Computed values

Compound & Space group & System & Functional & Molar heat capacity at constant volume at 298 K (harmonic, r²SCAN) [J/(mol K)] & measured \\
\hline
InZnAsSe & R3m & - & r²SCAN+rVV10, harmonic, at constant volume & 94.8 & - \\
Ga$_4$Co$_2$Mn & R$\bar{3}$m & - & r²SCAN, harmonic, at constant volume & 162.4 & - \\
ScHfAs2 & P4/mmm & - & r²SCAN, harmonic, at constant volume & 93.6 & - \\
TaMn & Pm-3m & - & r²SCAN, harmonic, at constant volume & 45.6 & - \\
SrC$_2$ & P2/c & - & r²SCAN, harmonic, at constant volume & 54.0 & - \\
defect chalcopyrite Al$_2$ZnTe$_4$ & - & - & r²SCAN+rVV10, harmonic, at constant volume & 163.1 & - \\
Ta$_4$Zr$_4$N$_{11}$ & C2/m & - & r²SCAN, harmonic, at constant volume & 350 & - \\
BiMg2O4 & Fd-3m & - & r²SCAN, harmonic, at constant volume & 139.3 & - \\
La3Bi2Ga3O12 & Ia-3d & - & r²SCAN, harmonic, at constant volume & 412 & - \\
Dy$_2$O$_3$ & Pbcn & - & r²SCAN, harmonic, at constant volume & 102.5 & Dy2O3 (Ia-3): heat capacity = 116.3 J/(mol K) (298.15 K, evaluated compilation) \\
rock-salt ScO & - & at: X & r²SCAN, harmonic, at constant volume & 40.8 & - \\
HgBeTe2 & I-42d & - & r²SCAN, harmonic, at constant volume & 91.2 & - \\
HgMg$_2$Se$_3$ & Cc & - & r²SCAN+rVV10, harmonic, at constant volume & 139.8 & - \\
Heusler ZnCo$_2$Ge & - & - & r²SCAN, harmonic, at constant volume & 92.4 & - \\
Ba4TiBi4 & P42/nmc & - & r²SCAN+rVV10, harmonic, at constant volume & 219.6 & - \\
AlV$_2$C MAX phase & - & element: Al & r²SCAN, harmonic, at constant volume & 75.2 & - \\
NbSc$_2$B$_5$ & Cmcm & - & r²SCAN, harmonic, at constant volume & 131.2 & - \\
Al$_8$GaAu$_3$ & Pm$\bar{3}$m & - & r²SCAN, harmonic, at constant volume & 271 & - \\
AlNb$_3$C$_2$ & P6$_3$/mmc & element: Al & r²SCAN, harmonic, at constant volume & 115.8 & - \\
FeCo2Pd2Pt & Amm2 & - & r²SCAN, harmonic, at constant volume & 141.6 & - \\
Au$_5$Pm & F$\bar{4}$3m & - & r²SCAN, harmonic, at constant volume & 147.0 & - \\
Sc2Ti2O7 & C2/m & - & r²SCAN, harmonic, at constant volume & 204 & - \\
Sc$_5$PS$_4$ & Immm & - & r²SCAN, harmonic, at constant volume & 223 & - \\
beta′-AgMg & - & - & r²SCAN, harmonic, at constant volume & 47.2 & heat capacity = 48.8 J/(mol K) (290 to 373 K) \\